DFT results

Within PET-OMAD-S (machine-learned potential), Al4CuIr (I422, tetragonal) is found to have an αV/3 (300 K) of 13.29 ppm/°C, a Grüneisen γ(300 K) of 1.954, a heat capacity Cp at 300 K of 141.42 J/(mol K) and an entropy at 298.15 K of 187.62 J/(mol K).

Within r2SCAN, AlBP2 (Cm) is found to have an αV/3 (300 K) of 3.365 ppm/°C, a Grüneisen γ(300 K) of 0.594, a heat capacity Cp at 300 K of 73.64 J/(mol K) and an entropy at 298.15 K of 63.40 J/(mol K).

wolframite-type scandium niobate (ScNbO4) (P2/c, monoclinic) was studied in r2SCAN, where its αV/3 (300 K) equals 3.927 ppm/°C, its Grüneisen γ(300 K) equals 0.786, its heat capacity Cp at 300 K equals 112.32 J/(mol K) and its entropy at 298.15 K equals 101.34 J/(mol K).

Within PET-OMAD-S (machine-learned potential), B2 ScAg (Pm-3m, cubic) is found to have an αV/3 (300 K) of 15.49 ppm/°C, a Grüneisen γ(300 K) of 1.925, a heat capacity Cp at 300 K of 49.32 J/(mol K) and an entropy at 298.15 K of 80.12 J/(mol K).

Within PET-OMAD-S (machine-learned potential), chalcopyrite copper indium sulfide (CuInS2) is found to have an αV/3 (300 K) of 5.316 ppm/°C, a Grüneisen γ(300 K) of 0.630, a heat capacity Cp at 300 K of 92.00 J/(mol K) and an entropy at 298.15 K of 136.56 J/(mol K).

chalcopyrite magnesium germanium arsenide (MgGeAs2) was studied in r2SCAN, where its αV/3 (300 K) equals 4.910 ppm/°C, its Grüneisen γ(300 K) equals 0.570, its heat capacity Cp at 300 K equals 92.12 J/(mol K) and its entropy at 298.15 K equals 127.64 J/(mol K).

MgSi (Pnma) was studied in PBEsol, where its αV/3 (300 K) equals 15.93 ppm/°C, its Grüneisen γ(300 K) equals 1.516, its heat capacity Cp at 300 K equals 46.34 J/(mol K) and its entropy at 298.15 K equals 55.46 J/(mol K).

lithium fluoride (LiF) was studied in PBEsol, where its αV/3 (300 K) equals 30.77 ppm/°C, its Grüneisen γ(300 K) equals 1.651, its heat capacity Cp at 300 K equals 42.12 J/(mol K) and its entropy at 298.15 K equals 34.54 J/(mol K). In the lab, it shows a linear thermal expansion coefficient of 34.1 10⁻⁶/K (powder, 303 K, X-ray diffraction), a Grüneisen parameter of 1.58 (283 K), a heat capacity of 40.2 J/(mol K) (300 K) and a standard entropy of 8.523 cal/(mol K) (rock-salt).

Within PET-OMAD-S (machine-learned potential), B2 YAu (Pm-3m) is found to have an αV/3 (300 K) of 14.71 ppm/°C, a Grüneisen γ(300 K) of 2.157, a heat capacity Cp at 300 K of 50.38 J/(mol K) and an entropy at 298.15 K of 100.48 J/(mol K).

Within PET-OMAD-S (machine-learned potential), ScAlB4 (Pmmm) is found to have an αV/3 (300 K) of 7.763 ppm/°C, a Grüneisen γ(300 K) of 1.523, a heat capacity Cp at 300 K of 95.28 J/(mol K) and an entropy at 298.15 K of 67.80 J/(mol K).

Within PET-OMAD-S (machine-learned potential), pyrite-type MgSe2 is found to have an αV/3 (300 K) of 13.54 ppm/°C, a Grüneisen γ(300 K) of 1.180, a heat capacity Cp at 300 K of 71.25 J/(mol K) and an entropy at 298.15 K of 103.53 J/(mol K).

platinum (Pt) was studied in PET-OMAD-S (machine-learned potential), where its αV/3 (300 K) equals 9.477 ppm/°C, its Grüneisen γ(300 K) equals 2.800, its heat capacity Cp at 300 K equals 24.75 J/(mol K) and its entropy at 298.15 K equals 40.34 J/(mol K). In experiments on it, the linear thermal expansion coefficient is 9 10⁻⁶/K (fcc, 293 K), the Grüneisen parameter is 2.56 (fcc), the heat capacity is 26.1 J/(mol K) (fcc, 293 K) and the standard entropy is 41.6 J/(mol K) (298.15 K, evaluated compilation).